PtIn$_{2}$ in Fm$\bar{3}$m, #225 by DFT (PBE) → volume 22.5 Å³/atom; vs experiment: volume 21.37 Å³/atom (diffraction)
CsRbO in C2/m, #12 by r2SCAN+rVV10 → volume 29.8 Å³/atom
NiRuGe$_{2}$ in P2$_{1}$, #4 by DFT (r2SCAN) → volume 13.4 Å³/atom
RhOF in P2$_{1}$/c, #14 by DFT (r2SCAN) → volume 11.1 Å³/atom
AsGa2AlN4 in P-4m2, at 9 GPa by DFT (PBEsol) → volume 11.5 Å³/atom
cubic double perovskite Ba$_{2}$ScTaO$_{6}$ by hybrid DFT (HSE06) → volume 13.9 Å³/atom
Zr$_{5}$Sn$_{3}$C in P6$_{3}$/mcm, #193 by DFT (PBEsol) → volume 19.6 Å³/atom; vs experiment: volume 19.82 Å³/atom (diffraction)
TiAl$_{2}$ in P$\bar{3}$m1, #164 by MACE-MPA-0 (machine-learned potential) → volume 16.2 Å³/atom; vs experiment: TiAl2 (Cmmm): volume 16.09 Å³/atom (diffraction)
SiO$_{2}$ in I$\bar{4}$2d, #122 by DFT (r2SCAN) → volume 14.9 Å³/atom; vs experiment: SiO2 (P3221): volume 12.56 Å³/atom (298 K, diffraction)
RaSn$_{2}$P$_{2}$ in P4$_{2}$mc, #105 by DFT (r2SCAN) → volume 31.2 Å³/atom
Cu$_{3}$Mn$_{2}$In$_{3}$Te$_{8}$ in C2, #5 by DFT (r2SCAN) → volume 30.6 Å³/atom
NbP in Cmcm, #63 by DFT (PBE) → volume 15.5 Å³/atom
K3SrAg in Cmcm by r2SCAN+rVV10 → volume 55.6 Å³/atom
SrCa$_{2}$BN$_{3}$ in P4/mmm, #123 by DFT (r2SCAN) → volume 15.8 Å³/atom
TaV in Pm$\bar{3}$m, #221 by DFT (PBE) → volume 15.9 Å³/atom
ZrRu3 in Pm-3m by DFT (PBE) → volume 15.4 Å³/atom
Pr$_{6}$Pd$_{13}$Zn$_{4}$ in Im$\bar{3}$m, #229 by DFT (r2SCAN) → volume 19.6 Å³/atom
Hf$_{2}$VO$_{6}$ in P4$_{2}$/mnm, #136 by DFT (PBE) → volume 11.9 Å³/atom
LaNi$_{2}$B$_{2}$C in I4/mmm, #139 by PET-OMat-S (machine-learned potential) → volume 11.7 Å³/atom
Ba$_{2}$Zn$_{3}$As$_{2}$O$_{2}$ in I4/mmm, #139 by DFT (PBEsol) → volume 18.7 Å³/atom
NaTaP$_{2}$ in R$\bar{3}$m, #166 by DFT (PBEsol) → volume 18.6 Å³/atom
θ-Al2O3 in C2/m, -1% biaxial strain in the (001) plane by rigid-ion Morse (force field) → volume 8.8 Å³/atom; vs experiment: unstrained Al2O3 (C2/m): volume 9.37 Å³/atom (diffraction)
BaSrTi$_{2}$O$_{6}$ in Pmm2, #25, 2 + 2 superlattice by MACE-MPA-0 (machine-learned potential) → volume 12.9 Å³/atom
Cu in Fm-3m, -0.8% biaxial strain in the (001) plane by GFN1-xTB (tight binding) → volume 13.9 Å³/atom; vs experiment: unstrained Cu (Fm-3m): volume 11.58 Å³/atom (diffraction)
CsRuNb2S3 in Pm by r2SCAN+rVV10 → volume 23.9 Å³/atom
Li$_{2}$PtH$_{6}$ in Fm$\bar{3}$m, #225 by DFT (r2SCAN) → volume 8.3 Å³/atom
W3MoB2 in Fmm2 by DFT (r2SCAN) → volume 12.2 Å³/atom
LiGaO$_{2}$ in I4$_{1}$/amd, #141 by DFT (r2SCAN) → volume 8.7 Å³/atom; vs experiment: LiGaO2 (Pna21): volume 10.75 Å³/atom (diffraction)
ScTaO$_{4}$ in C2/m, #12 by DFT (r2SCAN) → volume 13.7 Å³/atom
CaVO$_{2}$ in R$\bar{3}$m, #166 by r2SCAN+U → volume 11.6 Å³/atom
L21 NbRu$_{2}$Al, at 12 GPa by DFT (PBEsol) → volume 13.7 Å³/atom; vs experiment: NbRu2Al (Fm-3m) at ambient pressure: volume 14.43 Å³/atom (diffraction)
ScAlN$_{2}$ in P3m1, #156, +1.6% biaxial strain in the (0001) plane by DFT (PBEsol) → volume 12.2 Å³/atom